Computed values

crystal  symmetry  system  theory  volume [Å³ per atom]  measured
LaRuPd₂Al₄  R3̄m  -  r²SCAN  17.9  -
Zn5MnO4(BO3)2  Pmc21  -  r²SCAN+U  9.7  -
ordered Hg₀.₂Cd₀.₈Te  R3m  -  r²SCAN  35.3  -
RbCu₂Sc₃Te₆  C2/m  -  r²SCAN+rVV10  28.6  -
Y₆Co₂Ru  Immm  -  r²SCAN  23.7  -
LaY₅Sb₆  C2/m  -  PET-OMat-S (machine-learned potential)  30.7  -
TaMo₆  R3̄  -  r²SCAN  15.9  -
VTaS₄  Pnc2  -  PBEsol  17.4  -
In₂GeSTe₂  P3m1  -  PET-OMat-S (machine-learned potential)  27.3  -
W₂MoZn  P4/nmm  -  r²SCAN  15.5  -
Fe₂O(BO₃) warwickite  P2₁/c  -  r²SCAN+U  10.0  volume 9.83 Å³/atom (diffraction)
Pb₂(CO₃)(S₂O₃)  Pnma  -  r²SCAN  15.0  volume 14.89 Å³/atom (diffraction)
BaMnFeP2  I-4m2  -  MACE-MPA-0 (machine-learned potential)  18.3  -
Co₄PtNi  P6̄m2  -  PBEsol  11.5  -
ordered Hf₀.₇₅Ti₁.₂₅C  R3m  -  r²SCAN  14.6  -
CsTiO₆Cl  P312  +2.4% biaxial strain parallel to (0001)  PET-OMAD-S (machine-learned potential)  15.7  -
WMoO6  R3m  +1% uniaxial strain along [0001]  AM05  14.1  -
Sr₂NF  R3̄m  -  LDA  17.6  -
ordered Ca₂SnTe₀.₅Se₂.₅  C2/m  -  HSE06  27.9  -
YPd₃  I4/mmm  -  r²SCAN  17.3  YPd3 (Pm-3m): volume 16.83 Å³/atom (diffraction)
CaNiPt₂Al₂  Cmmm  -  GAM  17.0  -
pyrite-type PtN₂  -  +1.6% biaxial strain parallel to (001)  r²SCAN  9.6  -
Cr₂VI₆  C2/m  -  r²SCAN+U+rVV10  33.3  -
LiMnTe₂  P3̄m1  -  r²SCAN  24.0  -